Simulation summary

When Cu1 Ge1 La2 [P21/m, #11] is calculated with r²SCAN (remark: metallic, and in good metals electrons carry most of the heat), the bulk over shear modulus is 2.25, the longitudinal sound speed is 3.62 km/s, the transverse sound speed is 1.92 km/s, the mean sound speed is 2.14 km/s, the Debye temperature is 214 K and the minimum lattice thermal conductivity is 0.47 W/(m K).
We ran PET-MAD-S 1.6 (machine-learned potential) on an antimony substitutional on tin (site 1 of 2) in ordered Si0.5Ge0.25Sn0.25 [R3m, #160] (1 in 8) and found that its substitution energy is 0.27 eV.
We ran r2SCAN+rVV10 with HSE06 band edges on a phosphorus substitutional on silicon in S1 Se1 Si1 [P21/c, #14] (in the growth that favours it most) and found that its formation energy with Fermi level at valence band top (charge +1) is -0.86 eV, its formation energy with Fermi level at valence band top (charge 0) is 1.06 eV and its formation energy with Fermi level at valence band top (charge -1) is 3.11 eV.
When ZrCu2In [Fm-3m] is calculated with PET-OMAD-S (machine-learned potential), the volume is 15.9 Å³/atom. Measurements on it find a volume of 16.15 Å³/atom (diffraction).